Calculated properties

compound & symmetry & experiment & functional & C_V at 50 K [J/(mol K)] & C_V at 100 K [J/(mol K)] & C_V at 200 K [J/(mol K)] & C_V at 298 K [J/(mol K)] & C_V at 600 K [J/(mol K)] & C_V at 1000 K [J/(mol K)] \\
\hline
MgH4S2I2 & Cmm2 & - & r²SCAN+rVV10 & 65.7 & 108.0 & 144.9 & 160.2 & 181.8 & 198.0 \\
VAl10 & Fd-3m & - & r2SCAN & 34 & 118 & 210 & 242 & 265 & 271 \\
Ba3MgRh2O9 & P6_3/mmc & - & r2SCAN & 63 & 144 & 253 & 304 & 354 & 366 \\
orthorhombic CoTe2 & Pnnm & heat capacity 75.24 J/(mol K) (298.15 K, adiabatic-shield calorimetry) & r2SCAN & 26.1 & 53.4 & 68.4 & 71.7 & 74.1 & 74.4 \\
cadmium selenide (CdSe) & P6_3/m & CdSe (P63mc): heat capacity 48.2 J/(mol K) & r²SCAN+rVV10 & 23.6 & 38.0 & 46.2 & 48.2 & 49.4 & 49.8 \\
magnesium tin nitride (MgSnN2) & I-42d & - & r2SCAN & 9.2 & 26.4 & 54.8 & 72.8 & 91.2 & 96.4 \\
Mn3Al2Si3O12 & Ia-3d & - & r²SCAN+U & 30 & 110 & 248 & 334 & 440 & 476 \\
DyPdBi & F-43m & - & r2SCAN & 37.5 & 61.5 & 71.1 & 73.2 & 74.4 & 74.7 \\
manganese uranate (MnUO4) & Imma & - & r²SCAN+U & 21.0 & 56.4 & 100.8 & 121.8 & 141.0 & 146.4 \\
Ba2Gd2Si4O13 & C2/c & - & r2SCAN & 69 & 164 & 290 & 365 & 464 & 500 \\
CaNb3O8 & Cm & - & r2SCAN & 32 & 95 & 186 & 233 & 278 & 292 \\
SrNiSn3 & I4mm & - & r2SCAN & 57.5 & 97.0 & 116.5 & 121.0 & 123.5 & 124.5 \\
inverse weberite ZnFeF5·2H2O & - & - & r²SCAN+U & 40 & 103 & 183 & 221 & 264 & 283 \\
Sr3In2As4 & Pnnm & - & r²SCAN+rVV10 & 91.8 & 168.3 & 207.9 & 216.9 & 222.3 & 224.1 \\
AgMoO3F & P2_1/m & - & r2SCAN & 33.0 & 65.4 & 101.4 & 118.8 & 139.2 & 145.8 \\
K2CoV2O7 & P-421m & - & r²SCAN+U & 62 & 125 & 192 & 229 & 275 & 289 \\